Ba$_{2}$GaAsTe$_{5}$ (Pnma)
functional: r2SCAN+rVV10
hole mass along the b-axis: 1.7 m₀
hole effective mass along [001]: 3.1 m₀
hole effective mass along a: 6.1 m₀

ZrIrSn (F$\bar{4}$3m)
functional: r2SCAN
stiffness coefficient c$_{11}$: 223 GPa
stiffness coefficient c$_{12}$: 116 GPa
stiffness coefficient c$_{44}$: 38.7 GPa

Co2Pt2Ni3 (C2/m)
functional: PBEsol
length of lattice vector a: 4.508 angstrom
b-axis lattice constant: 2.607 angstrom
unit-cell parameter c: 14.48 angstrom
density: 13.43 g/cc
mean NN distance: 2.487 angstrom
avg. distance from Co to its 12 NNs: 2.570 angstrom

Y4GeSiC (Cmcm)
functional: r2SCAN
real permittivity ε′ at 633 nm: 8.4
imaginary part of the dielectric constant at a wavelength of 633 nm: 17

TaSi$_{2}$ contact on AlGaAs$_{2}$(110)
functional: r2SCAN
interfacial energy γ: 1.48 J/m^2

Nd3TaO7 (Cmcm)
functional: r2SCAN
EFG V$_{zz}$ (Ta): 12.9 ×10²¹ V/m²
asymmetry parameter of the electric field gradient at Ta: 0.78
abs(C$_{Q}$) for Ta: 988 MHz
Ta NQR frequency ν$_{NQR}$ (highest line): 198 MHz

NdPO4 (P21/c)
functional: r2SCAN
m$_{e}$* (7° from a*): 0.79 m₀
electron effective mass at 7° from the c axis: 2.7 m₀
conduction-band effective mass along b: 3.6 m₀

VPt$_{2}$Ga (P6$_{3}$/mmc)
functional: HSE06
density of states within about 0.4 eV of the Fermi energy: 0.562 states/eV per atom
spin polarization ratio near the Fermi energy: 28.16 %
highest spin magnetic moment among all atomic sites: 2.221 Bohr magnetons

Ti$_{3}$Co$_{2}$Ir (P4/mmm)
functional: r2SCAN
Co-projected spin moment magnitude from a calculation with spin-orbit coupling: 1.51 Bohr magnetons
total spin magnetic moment with spin-orbit coupling: 2.52 μB per formula unit

MnAl$_{2}$SeS$_{3}$ (P1), at 300 kelvin
functional: r2SCAN
κ$_{L}$: 9.1 W/(m K)
isotopically pure lattice thermal conductivity: 9.2 W/(m K)
phonon thermal conductivity for a grain size of 100 nm: 4.3 W/(m K)
lattice thermal diffusivity: 5.7 mm²/s
volumetric heat capacity at constant volume: 1.59 MJ/(m³ K)
anharmonic phonon linewidth as a percentage of phonon frequency (weighted by heat capacity): 0.95

ordered CaZr$_{0.5}$Ti$_{0.5}$O$_{3}$ (P2$_{1}$/c), at 300 kelvin
functional: r2SCAN
a-axis phonon thermal conductivity κ$_{ph}$: 4.3 W/(m K)
b-axis lattice thermal conductivity: 4.2 W/(m K)
LTC along the c-axis: 4.2 W/(m K)

Mn$_{2}$Co$_{2}$NiRhAl$_{2}$ (P$\bar{4}$m2)
functional: r2SCAN
ρλ figure of merit along the worst transport axis: 18.5 ×10⁻¹⁶ Ω m²
degree of spin polarization of the current: 86 %

Zn$_{3}$In$_{2}$S$_{6}$ (P3m1)
functional: LAK
computed E$_{g}$: 0.3 eV
observed: band gap = 2.74 eV (powder, diffuse reflectance)

BaSrCrTaO6 (F-43m), at 2 GPa
functional: mBJ
remark: not the ground state
magnetization M: 0.3 μB per atom

Ti2TaMn3Ge3 (Amm2)
functional: PBEsol
density: 8.98 g/cc
E$_{hull}$ (compound itself excluded from the hull): -2 meV per atom
N(E$_{F}$): 0.36 per eV per atom

TaMo$_{2}$O$_{8}$ (Cm)
functional: r2SCAN+U
tantalum 5d occupation number per atom: 2.3
occupied Ta 5d band centre relative to the VBM: -5.20 eV
molybdenum 4d occupation number per atom: 3.4
occupied Mo 4d band centre relative to the VBM: -5.39 eV
oxygen 2p occupation number per atom: 4.8
occupied O 2p band centre relative to the VBM: -4.00 eV

La$_{2}$Ru$_{2}$GaSn (Cm)
functional: r2SCAN
imaginary dielectric function ε$_{2}$ (interband only) at 3 eV: 13
imaginary dielectric function ε$_{2}$ (interband only) at 5 eV: 9.3

Sr$_{2}$NbO$_{4}$ (I4/mmm)
functional: r2SCAN
density: 5.40 g/cc
E$_{hull}$ (compound itself excluded from the hull): 28 meV per atom
cohesive energy: 6.10 eV per atom
N(E$_{F}$): 0.24 per eV per atom

CuP2TeO8 (P21/m)
functional: r2SCAN
magnetization M: 0.0 μB per atom

KTlSiS3 (C2/m)
functional: r2SCAN+rVV10
formation energy relative to the convex hull: 0.0 meV per atom
cohesive energy: 3.89 eV per atom
density: 3.85 g/cc
formation enthalpy with spin-orbit coupling: -0.976 eV per atom

Ba$_{3}$W$_{2}$O$_{9}$ (R$\bar{3}$c), Zn atom occupying a W lattice site (Zn$_{W}$), 1/4 substitution
functional: PBEsol+SOC
total magnetization of the cell: 3.996 Bohr magnetons
highest spin magnetic moment among all atomic sites: 0.589 Bohr magnetons
maximum on-site orbital magnetic moment (absolute value): 0.011 Bohr magnetons

Fm-3m SnTe(110) on Cmce BaSiN2(010)
functional: r2SCAN+rVV10 with HSE06 band edges
valence band step from BaSiN$_{2}$ to SnTe: 0.114 eV
conduction band step from BaSiN$_{2}$ to SnTe: -3.77 eV

La$_{3}$Ni$_{2}$ (R$\bar{3}$c)
functional: r2SCAN
interstitial electron count per f.u.: 0.12

Cs4Pu3O10 (Amm2)
functional: r2SCAN
electron effective mass for density of states calculations: 4.9 m₀
effective density of states at the conduction band edge at room temperature: 2.7e+20 cm^-3
ΔE to next CB (same spin): 0.00 eV
energy separation to the opposite-spin conduction band minimum: 0.30 eV
effective hole mass: 5.5 m₀
DOS effective mass m*$_{DOS}$ (holes): 4.1 m₀

MgIn$_{2}$N$_{2}$ (R$\bar{3}$m)
functional: r2SCAN
electron effective mass m*: 0.10 m₀

Sr$_{2}$Zn$_{4}$Ge$_{3}$Bi (P$\bar{4}$m2)
functional: r2SCAN
EFG V$_{zz}$ (Sr): 2.22 ×10²¹ V/m²
asymmetry parameter of the electric field gradient at Sr: 0.31
abs(C$_{Q}$) for Sr: 16.4 MHz
Sr NQR frequency ν$_{NQR}$ (highest line): 2.71 MHz
EFG V$_{zz}$ (Bi): -48.2 ×10²¹ V/m²
asymmetry parameter of the electric field gradient at Bi: 0.00

(110) InNiBi surface (F$\bar{4}$3m), 9.0 Å slab
functional: LDA
computed E$_{g}$: 0.0 eV

Mg3ZnO4 (Pm-3m), at 5 GPa
functional: PBEsol
lowest ω$_{opt}$(Γ) (< 0 if imaginary): 187.0 cm^-1
direction-averaged lattice contribution to the thermal conductivity at room temperature: 29.48 W/(m K)
direction-averaged lattice contribution to the thermal conductivity at room temperature with every element isotopically pure: 31.04 W/(m K)

KIn$_{4}$ (I4/mmm)
functional: r2SCAN
stiffness coefficient c$_{11}$: 47.4 GPa
stiffness coefficient c$_{12}$: 22.8 GPa
stiffness coefficient c$_{13}$: 20.3 GPa
stiffness coefficient c$_{33}$: 72.0 GPa
stiffness coefficient c$_{44}$: 12.4 GPa
stiffness coefficient c$_{66}$: 15.4 GPa

CdZnO2 (P21)
functional: r2SCAN
⟨V$_{Bader}$⟩(Cd): 14.4 Å^3
⟨V$_{Bader}$⟩(Zn): 10.5 Å^3
⟨V$_{Bader}$⟩(O): 12.6 Å^3

Ni$_{2}$CuBi$_{4}$ (Cmcm)
functional: r2SCAN+rVV10
formation energy: 0.0 eV per atom

NiP4O11 (P-1)
functional: r2SCAN+U
stiffness coefficient c$_{45}$: 1.3 GPa
stiffness coefficient c$_{46}$: -0.1 GPa
stiffness coefficient c$_{56}$: 1.2 GPa